Calculations on monoclinic Ca6CuAg3 (space group #11) with r²SCAN yield a main component Vzz of the EFG tensor at Cu of -1.69 ×10²¹ V/m², a Cu-site field-gradient asymmetry parameter of 0.91, a magnitude of e²qQ/h at the Cu site of 9.00 MHz and a highest-frequency Cu NQR line of 5.08 MHz. With r²SCAN, we obtain for monoclinic La2Pd6AuB (space group #12) a bare intraband plasma frequency ħω_p of 2.81 eV, a minimum unscreened plasma energy over polarizations of 2.65 eV, a position of the lowest plasmon resonance of 8.91 eV, a Q_LSP (−ε′/ε″) at 633 nm of 0.05, a solar absorptance αs (opaque) of 46 % and a daylight transmittance of a 10 nm film of 30 %. Calculations on triclinic NbSe2Cl2 (space group #2) with r²SCAN+rVV10 yield a phonon contribution to the Helmholtz free energy (T = 50 K) of 35 meV atom⁻¹, a phonon contribution to the Helmholtz free energy (T = 100 K) of 31 meV atom⁻¹, a phonon contribution to the Helmholtz free energy (T = 200 K) of 14 meV atom⁻¹, a phonon contribution to the Helmholtz free energy (T = 298 K) of -14 meV atom⁻¹, a phonon contribution to the Helmholtz free energy (T = 600 K) of -141 meV atom⁻¹ and a phonon contribution to the Helmholtz free energy (T = 1000 K) of -369 meV atom⁻¹. Calculations on orthorhombic Ca3CrN3(0 0 1) (space group #63) (slab thickness = 10.0 Å) with PBEsol yield a N(E) within ~0.2 eV of EF of 0.295 states/eV per atom, a spin polarisation in the vicinity of the Fermi level of 46.24 % and a largest local spin magnetic moment μ_spin of 0.552 μ_B. With r²SCAN + spin-orbit coupling, we obtain for mobile holes (h⁺) in triclinic AuPS4 (space group #2) (remark: The undoped crystal's own electrons and holes change the coefficient by 10 μV/K or more up to 10¹⁸ per cm³ at 900 K, and the second set's often at heavier doping and lower temperature too. Those values hang on the gap, and on giving electrons and holes the same relaxation time. r2SCAN usually makes a gap too narrow. HSE06 gives these bands a gap of 1.90 eV) a thermopower at 300 K for a doping level of 1e+18 cm⁻³ of 530 μV K⁻¹, a thermopower at 300 K for a doping level of 1e+19 cm⁻³ of 334 μV K⁻¹, a thermopower at 300 K for a doping level of 1e+20 cm⁻³ of 153 μV K⁻¹ and a thermopower at 300 K for a doping level of 1e+21 cm⁻³ of 46 μV K⁻¹. With r²SCAN, we obtain for tetragonal YZrGa (space group #129) an ε1 at 633 nm of -4.1 and an imaginary part of the dielectric constant at a wavelength of 633 nm of 14. With r²SCAN, we obtain for hexagonal Sc3Pd2Ag3 (space group #189) an elastic tensor component C11 of 155 GPa, an elastic tensor component C12 of 85.4 GPa, an elastic tensor component C13 of 73.2 GPa, an elastic tensor component C33 of 114 GPa and an elastic tensor component C44 of 39.9 GPa. Calculations on monoclinic Cs3La2YSe6 (space group #12) with r²SCAN+rVV10 yield an electron effective mass me* along the b direction of 0.52 m0, a conduction-band effective mass at 6° from the a axis of 0.53 m0 and an electron m* at 6° relative to the a–b plane normal of 0.61 m0. Calculations on the (010) surface of Ti5NbCo6 (space group Immm) (9.7 Å film) with N12 (remark: doubtful: it includes the strain energy of another functional's geometry) yield a specific surface energy of 2.81 J m⁻². With r²SCAN, we obtain for hexagonal ZrTiGa (space group #194) a reflectance (λ = 450 nm) of 53 %, a reflectance (λ = 550 nm) of 52 %, a reflectance (λ = 633 nm) of 52 % and a reflectance (λ = 650 nm) of 53 %. Calculations on monoclinic Mn6O7F5 (space group #8) with r²SCAN+U yield an elastic tensor component C46 of 34.2 GPa. Calculations on neutral Va_B in hexagonal BaIn(BO3)F2 (space group #176) (boron-rich environment) with r²SCAN yield a defect formation energy of 9.78 eV. With r²SCAN+D4, we obtain for P_S (site 2 of 6) in trigonal Cd3Zn5S6Te2 (space group #156) (1 out of 18) a substitution energy E_sub of 2.31 eV. With r²SCAN, we obtain for ZrTiSbAs (space group P-6m2) a CIE 1976 lightness of 75, a CIE a* of 0.00, a b* (CIELAB color) of 1 and a CIELAB chroma C* of 1. Calculations on Li4PbFeO6 (space group C2) with r²SCAN+U yield a magnitude of the Fe spin magnetic moment with spin-orbit coupling of 3.34 μ_B. Calculations on SrCa2Au (space group Pnma) with r²SCAN yield a closest Ca–Au contact distance of 3.04 Å and a closest Sr–Au contact distance of 3.14 Å. With r²SCAN, we obtain for the (010) surface of Ca2ScSbO6 (space group P21/c) (ending in 2 O over Ca) a specific surface energy of 1.52 J m⁻². Calculations on spinel iron indium sulfide with HSE06 yield a theoretical direct band gap of 1.65 eV. As measured, FeIn2S4 (alloy, Fd-3m) has a band gap of 1.46 eV (20 K, optical transmission). With r²SCAN with HSE06 band edges, we obtain for Ni on Mg's site in Mg2Si2As3P (space group C2) an E_ZPL (hole capture, initial charge -1) of 1.15 eV, a lattice reorganization energy λ (h⁺ capture, initial q = -1) of 0.15 eV, an average vibrational quantum for hole capture by a center of charge -1 of 28 meV, a lower limit on the Huang–Rhys factor for hole capture by a center of charge -1 of 5.5, a classical barrier for nonradiative hole capture in charge state -1 of 1.64 eV and a peak emission energy Eem for hole capture at charge -1 (if radiative) of 1.00 eV. With r²SCAN with HSE06 band edges, we obtain for S on N's site in BaSi2O2N2 (space group Pbcn) (in the growth that favours it most) an E_form (EF at midgap) of 3.29 eV. Calculations on monoclinic Ba8RhIn2 (space group #12) with r²SCAN yield a logarithmic derivative of the magnetic moment with respect to volume of -0.66 and a bulk modulus of 9.6 GPa. Calculations on C16H28N2NiO8 (space group P-1) with r²SCAN+rVV10 yield a VB effective density of states at 300 K of 4.6e+20 cm⁻³, a separation of the two highest valence bands in the VBM spin channel of 1.05 eV and a separation of the valence-band edges of the two spin channels of 0.84 eV. With r²SCAN+rVV10, we obtain for Fd-3m Bi2Ru2O7(111) on Im-3m K(111) a work of separation of 1.91 J m⁻², a shortest interatomic distance across the interface of 2.50 Å and an interfacial contact potential of 3.24 eV. Calculations on the amorphous ZrO2–Al3W interface with r²SCAN (remark: a learned potential made the glass; this method failed a lab check: effective work function on HfO₂) yield an effective work function (EWF) of 3.671 eV.